Calculated properties

Calculations on Ga3PSe3 (space group R3m) with HSE06 with spin-orbit coupling where it matters, at 300 K yield a HSE06 hole DOS mass of 0.85 m₀ and an electron density-of-states effective mass (HSE06) of 0.28 m₀.
With mTASK, we obtain for Rh4CuAl3 (space group Pmmm) a DOS within ~0.4 eV of E_F of 0.355 states/eV per atom.
With r²SCAN+rVV10, we obtain for C20H18N4NiO6 (space group P-1) a stiffness coefficient c24 of -2.7 GPa, a stiffness coefficient c25 of 0.7 GPa, a stiffness coefficient c26 of 20.9 GPa, a stiffness coefficient c34 of -3.0 GPa, a stiffness coefficient c35 of 3.0 GPa and a stiffness coefficient c36 of -3.4 GPa.
Calculations on scandium(III) telluride(10-10) (space group R-3) (8.1 Å film) with vdW-DF3-opt1 yield a calculated min. direct gap of 0.588 eV.
With r²SCAN, we obtain for BaFe2P2 (space group I4/mmm) (remark: In frozen waves, with the same functional and other k-points, the mode nearest to the one at 169 cm⁻¹ lies at 196, so that frequency is doubtful) a pressure shift rate of the highest-frequency vibrational mode of 7.1 cm-1/GPa, a Grüneisen parameter γ_i of the highest-wavenumber mode of 1.28, a lowest mode Grüneisen constant from 50 cm-1 upwards of 0.51 and a modulus of volume elasticity of 63 GPa.
Calculations on Ba7Ga10 (space group R-3m) with r²SCAN yield a number of 5p electrons per barium atom in filled states of 5.9, a Ba 5p-band center vs. E_F (occupied states) of -14.33 eV, a number of 4s electrons per gallium atom in filled states of 1.3, a Ga 4s-band center vs. E_F (occupied states) of -5.95 eV, a number of 4p electrons per gallium atom in filled states of 2.6 and a Ga 4p-band center vs. E_F (occupied states) of -2.45 eV.
Calculations on a Ta–Zr defect pair (Ta_Hf–Zr_Hf) in polar orthorhombic hafnium oxide (space group Pca21) with PBE0 yield a transition level ε(+1/0) measured from the VBM of 5.06 eV, a transition level ε(0/-1) measured from the VBM of 5.55 eV and a transition level ε(-1/-3) measured from the VBM of 5.67 eV.
In the lab, SrTiO3 (I4/mcm) shows an electron mass of 1.5 m_e (single crystal, quantum oscillations). Calculations on tetragonal SrTiO3 (space group I4/mcm) with r²SCAN yield a m_e* in the ab plane of 0.75 m₀ and an electron effective mass m_e* along the c direction of 0.63 m₀.
With LDA, we obtain for Sn7C (space group Pmm2) a lowest ω_opt(Γ) (< 0 if imaginary) of 38.48 cm^-1.
Calculations on interstitial Pd (Pd_i) in cubic yttrium oxide (space group Ia-3) with r²SCAN with HSE06 band edges (remark: further charges may be stable) yield a transition level ε(+4/+3) measured from the VBM of 0.80 eV, a transition level ε(+4/+3) measured down from the CBM of 4.85 eV, a transition level ε(+3/+2) measured from the VBM of 1.29 eV, a transition level ε(+3/+2) measured down from the CBM of 4.36 eV, a transition level ε(+2/+1) measured from the VBM of 2.04 eV and a transition level ε(+2/+1) measured down from the CBM of 3.61 eV.
Calculations on YCoRhSi2 (space group I-4m2) with r²SCAN yield an ε_1 at 633 nm of -3.1 and an optical dielectric constant (imaginary part, 633 nm) of 14.
Calculations on Cu15Al4Sn (space group P4/mmm) with r²SCAN yield an ε_2^inter(3 eV) of 11 and an ε_2^inter(5 eV) of 7.1.
Calculations on Sb incorporated on the Co sublattice (Sb_Co) in cubic Laves phase TiCo2 (1 in 16) with HSE06 yield a DOS within ~0.4 eV of E_F of 0.841 states/eV per atom.
With LDA, we obtain for FePt2Ni (space group P4/mmm) a DOS within ~0.2 eV of E_F of 1.317 states/eV per atom, an average Fermi velocity of 3.113 10⁵ m/s, a spin polarization near E_F of -12.08 %, a largest atomic spin magnetic moment of 2.704 Bohr magnetons, a magneto-crystalline anisotropy energy per atom (positive values indicate an easy axis) of 1.674 meV per atom and a magnetocrystalline anisotropy constant K (K > 0 for an easy axis) of 20.48 MJ/m³.
With r²SCAN, we obtain for La5Pd2Sn (space group I4/mcm) a net spin moment with SOC of 0.90 μB per formula unit.
With r²SCAN+rVV10, we obtain for CsCuZnTe2 (space group Cmme) an E_f of -0.6 eV/atom.